DFT results

At the optB86b-vdW level, AlGaPSe in No. 164 shows a formation energy of -0.61 eV per atom.
At the r²SCAN level, KCd2As2 in I4/mmm shows a net magnetic moment of 0.00 μB per atom.
At the r²SCAN level, AgYb in No. 221 shows a volume of 23.7 Å³ per atom. Experiment gives it a volume of 24.89 Å³/atom (diffraction).
According to r2SCAN+rVV10, HfLa<sub>3</sub>Sb<sub>5</sub> in No. 193 has a formation energy of -1.22 eV per atom.
At the PBEsol level, NbLiO<sub>3</sub> in No. 173 shows a bulk modulus of 142 GPa. When NbLiO3 (R3c) is measured, the bulk modulus is 112 GPa.
According to PBE, ScAsO<sub>4</sub> in No. 13 has a formation energy of -2.14 eV per atom.
At the PBEsol level, AlLiGeO<sub>4</sub> in No. 82 shows a lowest optical phonon at the zone centre (negative if imaginary) of 218.8 cm⁻¹, a mean electronic relative permittivity of 2.856, a mean lattice thermal conductivity at 300 K of 10.87 W/(m K), a lattice thermal conductivity across the c axis at 300 K of 8.743 W/(m K), a lattice thermal conductivity along the c axis at 300 K of 15.13 W/(m K) and a mean lattice thermal conductivity at 300 K with a single isotope of each element of 11.08 W/(m K).
According to PET-OMAD-S (machine-learned potential), body-centered cubic Au has a volume of 17.0 Å³ per atom. In the lab, Au (Fm-3m) shows a volume of 16.96 Å³/atom (diffraction).
At the r²SCAN level, the Rh<sub>2</sub>LaSi<sub>2</sub>(001) surface in No. 139 (another cut) shows a work function of 2.26 eV.
According to r²SCAN, Al<sub>2</sub>CuAg in No. 225 has a lowest optical phonon at the zone centre (negative if imaginary) of 99.68 cm⁻¹.
According to PBE, VBaCsS<sub>4</sub> in No. 11 has a volume of 32.6 Å³ per atom.
At the r²SCAN level, Rh<sub>3</sub>MgB in No. 221 shows a volume of 13.5 Å³ per atom.
At the PET-OMat-S (machine-learned potential) level, fluorite-type NbH<sub>2</sub> (-1.2% uniaxial strain along [001]) shows a lowest optical phonon at the zone centre (negative if imaginary) of 1078 cm⁻¹.
According to r²SCAN, PtNbB in No. 62 has a net magnetic moment of 0.00 μB per atom.
According to r2SCAN+rVV10, Sc<sub>2</sub>RbSbS<sub>5</sub> in No. 12 has a density of 3.37 g/cm³, an energy above competing phases of 33 meV/atom and a cohesive energy of 4.65 eV/atom.
According to r²SCAN, Fe<sub>3</sub>Ba<sub>6</sub>Ge<sub>5</sub>Te<sub>5</sub> in No. 166 has a density of 5.35 g/cm³, an energy above competing phases of 32 meV/atom, a cohesive energy of 4.20 eV/atom and a states at Fermi level of 0.20 per eV per atom.
According to PBE, CrCaF<sub>5</sub> in No. 15 has a density of 3.04 g/cm³, an energy above competing phases of -15 meV/atom and a cohesive energy of 4.90 eV/atom.
According to PBE, PtBaF<sub>4</sub> in No. 140 has a formation energy of -2.47 eV per atom.
According to r²SCAN, ScIn3N4 in Pm-3m has a density of 7.489 g/cm³, a mean distance to the nearest neighbour of 2.311 Å, a lattice constant a of 4.622 Å, a mean distance from Sc to its 6 nearest neighbours of 2.311 Å and a mean distance from In to its 6 nearest neighbours of 2.311 Å.
At the r2SCAN+rVV10 level, PdGeSe in No. 29 shows a formation energy of -0.45 eV per atom.
At the r²SCAN level, GaPtTh in No. 189 shows a phonon-limited resistivity at 300 K along the best direction in r2SCAN of 31.90 μΩ cm.
At the r2SCAN, from the Fermi surface level, ZrSb in No. 63 shows a mean plasma frequency of 1.98 eV.
At the r²SCAN level, Mn<sub>5</sub>Cu<sub>3</sub>O<sub>12</sub> in No. 71 shows a formation energy of -1.58 eV per atom.
According to r²SCAN, NiMgKF<sub>7</sub> in No. 12 has a formation energy of -2.61 eV per atom.
According to HSE06 defect energies, 10^17.5 cm⁻³ Cd-doped GaSe from growth at 600 °C and anion share 0 has an acceptor level of 0.256 eV.
At the r2SCAN with spin-orbit coupling level, Nb<sub>3</sub>TeI<sub>7</sub> in No. 156 shows a band gap with spin-orbit coupling in r2SCAN of 0.56 eV.
At the r2SCAN, from the Fermi surface level, Pb<sub>2</sub>Li<sub>5</sub> in No. 166 shows a mean plasma frequency of 4.29 eV.
At the HSE06@PBE level, rock-salt LiCl in Fm-3m shows a theoretical smallest direct gap of 7.880 eV. When it is measured, the band gap is 9.3 eV (NaCl structure).
At the LDA level, NaN<sub>3</sub> in No. 166 shows an elastic constant C44 of -11.81 GPa.
According to r²SCAN, AsSeI in C2/m has a density of 5.01 g/cm³, an energy above competing phases of 15 meV/atom and a cohesive energy of 2.39 eV/atom.
According to r²SCAN, Pt<sub>3</sub>Zr<sub>3</sub>Sc<sub>2</sub> in No. 193 has a volume of 19.5 Å³ per atom.
According to r²SCAN, FeMnCa<sub>2</sub>O<sub>5</sub> in No. 26 has a volume of 12.2 Å³ per atom.